crystal & space group & system & functional & remark & result & observed \\
\hline
Sc$_2$S$_2$Te & Immm & - & GGA-PBEsol & - & computed direct band gap 1.079 eV & - \\
Ga$_2$BaB$_2$O$_7$ & Cmcm & -1.5% biaxial strain in the (001) plane & HSE06 & - & computed direct band gap 6.079 eV; ΔE vs. the undeformed cell 4.315 meV per atom; mean in-plane stress σ$_∥$ (positive = tensile) -3.474 GPa & - \\
Ba2AlNbO6 & Fm-3m & +3% uniaxial strain along [111], other dimensions held & HSE06 & - & computed direct band gap 4.324 eV & - \\
Mg2Cd3S2Se3 & R3m & - & HSE06 & - & computed direct band gap 2.041 eV & - \\
stannite-type SnHgCu$_2$Te$_4$ & - & +2.25% shear strain between [110] and [001] & HSE06 & - & computed direct band gap 0.344 eV & - \\
C$_6$H$_{12}$O$_6$Re$_2$S$_2$ & P$\bar{1}$ & at 2 GPa & rVV10 & - & computed direct band gap 1.907 eV & - \\
YScSe$_3$ & P2$_1$/m & on the lattice of ScBiSe3 & r2SCAN50 & - & computed direct band gap 4.541 eV & - \\
In$_2$Zn$_2$S$_5$ & R3m & -1.5% biaxial strain in the (11-20) plane & LDA & - & computed direct band gap 0.269 eV & unstrained In2Zn2S5 (IIIa, R3m): band gap = 2.62 eV (300 K, direct, E perpendicular to c, reflection) \\
Sn$_3$Ge$_2$S$_{10}$ & P$\bar{3}$m1 & -0.8% biaxial strain in the (0001) plane & DSH & - & computed direct band gap 2.184 eV & - \\
C$_3$H$_3$ClN$_2$O$_3$ & P2$_1$/m & - & HSE06+D3(BJ) & - & computed direct band gap 4.303 eV; hole effective mass (harmonic mean over directions) 3.213 m0 & - \\
Sn$_2$BiScBa$_2$O$_9$ & Cmmm & on the lattice of Ba2ScBiPb2O9 & revTPSS & - & computed direct band gap 2.242 eV & - \\
SnSc$_2$CdO$_6$ & R3 & on the lattice of MgSc2SnO6 & DD-RSH-CAM & - & computed direct band gap 5.716 eV & - \\
TiTeSe$_4$ & C2/m & - & r2SCAN+D3(BJ) & doubtful: the gap is so narrow that the bands may be crossed or inverted & computed direct band gap 0.181 eV & - \\
CdZn3O4 & P-43m & - & WC & - & computed direct band gap 0.280 eV & CdZn3O4 (alloy, P63mc): band gap = 2.46 eV (film, near-band-edge luminescence) \\
GaAlN$_2$ & Pmc2$_1$ & - & DSH & - & computed direct band gap 4.949 eV & - \\
HfNa$_2$Cs$_2$Se$_4$ & C222 & - & r2SCAN+rVV10 & - & computed direct band gap 3.235 eV & - \\
PbZnSeTe & - & sheet, two layers, turned 180°, Se over Zn & HSE06+D3 & - & computed direct band gap 1.668 eV; bilayer E$_{bind}$ per unit area 0.188 J/m² & - \\
WNa$_2$O$_4$ & I$\bar{4}$2m & - & HSE06 & - & computed direct band gap 6.408 eV & - \\
TaCa$_2$N$_3$ & C2/m & - & HSE06 & - & computed direct band gap 2.372 eV & - \\
Al$_3$In$_2$As$_3$Sb$_2$ & R3m & - & HISS+SOC & - & computed direct band gap 0.283 eV & - \\
InCd$_2$AgS$_4$ & I$\bar{4}$2m & - & HSE12s & - & computed direct band gap 1.884 eV & - \\
CaPb3Ge2O8 & C2 & +1% uniaxial strain along [010], other dimensions held & LDA & - & computed direct band gap 2.924 eV & - \\
ZrS$_3$ & P2$_1$/m & +3% uniaxial strain along [010], other dimensions held & rVV10 & - & computed direct band gap 1.358 eV & unstrained ZrS3 (ZrSe3 type, P21/m): smallest direct gap = 2.57 eV (single crystal, E perpendicular to b, optical absorption) \\
ε-O & - & at 6 GPa & CAM-B3LYP & - & computed direct band gap 4.619 eV & - \\